{"formula": "Ti2Nb4Ge5", "sg": "Ibam", "xc": "DFT (r2SCAN)", "d_NN(Nb–Ge) [angstrom]": 2.58, "d_NN(Ti–Ge) [angstrom]": 2.59, "Ge–Ge nearest-neighbor distance [angstrom]": 2.60}
{"formula": "amorphous Al2O3–La2O3 (67 mol% Al2O3, 33 mol% La2O3)", "xc": "r2SCAN+rVV10", "remark": "a learned potential made the glass; this method failed its lab check; its conductivities tend to be low", "diffuson thermal conductivity (Allen-Feldman) at 300 K [W m-1 K-1]": 0.888, "thermal diffusivity a (T = 300 K) [mm²/s]": 0.398}
{"formula": "NpPa3Cs4S12", "sg": "Im-3m", "xc": "r2SCAN+rVV10", "atomic volume [Å3/atom]": 29.0}
{"formula": "Pt2Co2O7", "sg": "Fd-3m", "xc": "r2SCAN+U", "remark": "metallic, and in good metals electrons carry most of the heat", "Pugh's ratio B/G": 1.91, "speed of sound (longitudinal) [km s⁻¹]": 5.70, "transverse acoustic velocity [km s⁻¹]": 3.16, "average sound velocity [km s⁻¹]": 3.52, "Debye temperature (Θ_D) [K]": 480, "κ_L,min [W m-1 K-1]": 1.4}
{"formula": "BiTi2", "sg": "I4/mmm", "case": "Pb on the Bi site, 1 of 10 replaced", "xc": "r2SCAN+SOC", "remark": "doubtful: it includes the strain energy of another functional's geometry", "ΔE_sub [eV]": 0.22}
{"formula": "Hf5Rh4Cu", "sg": "P4/mmm", "xc": "DFT (r2SCAN)", "imaginary part of the dielectric constant due to interband transitions at 3 eV": 7.5, "imaginary part of the dielectric constant due to interband transitions at 5 eV": 12}
{"formula": "PdLiRbF6", "sg": "P312", "xc": "hybrid DFT (HSE06)", "calculated electronic band gap [eV]": 4.61}
{"formula": "ZrY2N3", "sg": "P-3m1", "xc": "hybrid DFT (HSE06)", "lowest ω_opt(Γ) (< 0 if imaginary) [cm^-1]": 134.2}
{"formula": "BaSn2Te3", "sg": "P-3m1", "xc": "r2SCAN+rVV10", "specific heat at constant volume at 298 K [J g⁻¹ K⁻¹]": 0.195}
{"formula": "ErMnGe", "sg": "Pnma", "measured": "ordered moment 7.51 μB (for Er, 2 K)", "xc": "DFT (r2SCAN)", "remark": "4f moments left out", "maximum on-site magnetic moment [μ_B]": 3.74, "spontaneous magnetization [T]": 0.00, "absolute DOS spin polarization at E_F [%]": 0.00, "energy gain of the FM state over the most stable alternative spin configuration [meV per magnetic atom]": -77}
{"formula": "2H-MoSe2", "xc": "r2SCAN+rVV10", "energy offset between the first and second valence bands [eV]": 0.34}
{"formula": "HgK2CsF6", "sg": "P21/c", "xc": "DFT (r2SCAN)", "F 2p electron count per atom (filled states)": 5.7, "centroid of the occupied F 2p PDOS (E_VBM = 0) [eV]": -2.07}